Calculated properties

Within r²SCAN with spin–orbit coupling, electrons in Ba5SrS6 in C2/m is found to have an absolute Seebeck coefficient S(T = 900 K) at doping level N = 1e+18 cm⁻³ of -643 uV/K, an absolute Seebeck coefficient S(T = 900 K) at doping level N = 1e+19 cm⁻³ of -445 uV/K, an absolute Seebeck coefficient S(T = 900 K) at doping level N = 1e+20 cm⁻³ of -251 uV/K and an absolute Seebeck coefficient S(T = 900 K) at doping level N = 1e+21 cm⁻³ of -88 uV/K.
Ce2K3LaSe6 in No. 12 was studied in r²SCAN+rVV10, where its dNN(Ce–Se) equals 2.99 Å, its dNN(La–Se) equals 3.02 Å and its dNN(K–Se) equals 3.31 Å.
Within rev-vdW-DF2, 1T-hafnium ditelluride is found to have a lowest optical-branch frequency at the BZ center (negative for an imaginary mode) of 87.66 cm⁻¹.
Mg2ScPd2 in C2/m was studied in HSE06, where its formation energy equals -0.7 eV per atom.
Within r²SCAN, double perovskite Ba2LiO6Re in No. 225 is found to have a formation energy relative to the convex hull of 0.0 meV per atom, a cohesion energy of 5.62 eV per atom, a ρ_calc of 6.99 g/cc and a DFT+SOC formation energy of -2.585 eV per atom.
glassy (SiO2)0.671(Y2O3)0.22(MgO)0.11 was studied in r²SCAN+rVV10 (remark: a learned potential made the glass; this method failed its lab check; its conductivities tend to be low), where its κAF(100 K) equals 0.411 W m-1 K-1, its κAF(150 K) equals 0.554 W m-1 K-1, its κAF(200 K) equals 0.649 W m-1 K-1, its κAF(250 K) equals 0.716 W m-1 K-1, its κAF(400 K) equals 0.830 W m-1 K-1 and its κAF(500 K) equals 0.870 W m-1 K-1.
Fd-3m Fe3O4(100) on R-3m NaYS2(10-14) was studied in r²SCAN+rVV10, where its shortest nearest-neighbour distance across the interface equals 2.20 Å and its interface dipole (ID) equals -0.35 eV.
Within r²SCAN+rVV10, the (001) face of C24H28Nd2O26 in No. 2 (terminated by O over H and HO, from the bulk band edges) (remark: 4f levels left out) is found to have a surface electron affinity of 3.4 eV.
CaS4Sb2 in No. 5 was studied in r²SCAN+rVV10, where its formation energy relative to the convex hull equals 69 meV per atom, its cohesion energy equals 3.74 eV per atom, its ρ_calc equals 3.86 g/cc and its DFT+SOC formation energy equals -0.862 eV per atom.
In experiments on Cs6GaSb3 (P21/m), the volume is 44.01 Å³/atom (diffraction). Within r²SCAN+rVV10, Cs6GaSb3 in P21/m is found to have a mean atomic volume of 43 Å^3/atom.
Within HSE06, Cl on O's site in PbUO4 in Pbcm (site 8e at 0.3 0.09 0.58) is found to have a transition level ε(+/0) measured from the VBM of 1.65 eV and a transition level ε(+/0) measured down from the CBM of 1.49 eV.
GaSb in Fm-3m was studied in MS2, where its electronic DOS in a window of about ±0.2 eV centered on the Fermi energy equals 0.559 states/eV per atom and its mean Fermi speed equals 11.76 10⁵ m/s.
Ta2VFe3 in R-3m (+1.5% biaxial strain in the (0001) plane) was studied in PBEsol+DMFT, where its largest persistent d-electron local moment in the paramagnet equals 0.393 μ_B, its largest instantaneous d-shell moment m_inst equals 1.818 μ_B and its quasi-particle mass in units of the bare band mass equals 1.352.
Within r²SCAN, In2PdSr in No. 63 is found to have a mean atomic volume of 25 Å^3/atom.
MnU in No. 227 was studied in r²SCAN, where its largest local moment equals 3.15 μ_B, its saturation magnetic polarisation Js equals 0.34 T and its absolute value of the spin polarization at EF equals 82 %.
Within PBEsol, La2Ti2O7 in C2/m is found to have a lowest optical-branch frequency at the BZ center (negative for an imaginary mode) of 77.84 cm⁻¹, an ε∞ (isotropic average) of 4.194 and a n_avg (long-wavelength limit, mean over directions) of 2.048.
Within PBEsol, LiNi2P2 in No. 139 is found to have a lowest optical-branch frequency at the BZ center (negative for an imaginary mode) of 166.4 cm⁻¹.
Conduction-band electrons in As3O9Y in No. 9 was studied in HSE06 with spin–orbit coupling, where its absolute Seebeck coefficient S(T = 900 K) at doping level N = 1e+18 cm⁻³ equals -573 uV/K, its absolute Seebeck coefficient S(T = 900 K) at doping level N = 1e+19 cm⁻³ equals -376 uV/K and its absolute Seebeck coefficient S(T = 900 K) at doping level N = 1e+20 cm⁻³ equals -188 uV/K.
Within r²SCAN+rVV10, the (001) surface of BaLaBi2S6 in P21/c (ending in Bi (out of BiS) over S, S (out of BiS), Ba, S, LaS, S, Bi, S, S, Bi, S, LaS, S, Ba and BiS, from the bulk band edges) is found to have a surface electron affinity of 3.1 eV.
Sr3AlP3 in Pnma was studied in r²SCAN+rVV10, where its average on-site force constant of Sr equals 82 N/m, its average on-site force constant of Al equals 129 N/m and its average on-site force constant of P equals 107 N/m.
Within r²SCAN, YSc2ZrTiN5 in R3m (spin-orbit: if heavy) is found to have an Allen–Dynes logarithmic average frequency of 35.5 meV, a defect-free London length λL calculated with r2SCAN, including the spin-orbit correction if any of 52 nm, a ξ_clean (r²SCAN, incl. spin-orbit coupling correction, if any) of 234 nm, a relative width of the superconducting gap distribution on the Fermi surface in r2SCAN, with any spin-orbit coupling correction of 35 % and a λ⟨ω²⟩ (r2SCAN, with any SOC correction) of 948 meV².
Pd6Al2B in Fm-3m was studied in r²SCAN, where its optical absorption per unit volume of a small spherical particle in water between 400 and 700 nm equals 19 μm²/μm³ and its optical absorption per unit volume of a small spherical particle in water between 700 and 1350 nm equals 3.1 μm²/μm³.
Within optB88-vdW, AlGaIn4N6 in No. 6 (-1% uniaxial strain parallel to [100]) is found to have a calculated energy band gap of 0.3 eV.
Within r²SCAN+rVV10 and r²SCAN, MoO2F2 (molybdenum difluoride dioxide) in No. 63 is found to have a Fröhlich polaron constant α of conduction electrons of 1.81, an e⁻ polaron binding energy of 153 meV, an electron polaron effective mass of 1.6 m_0 and a mean energy of the longitudinal polar phonons of 83 meV.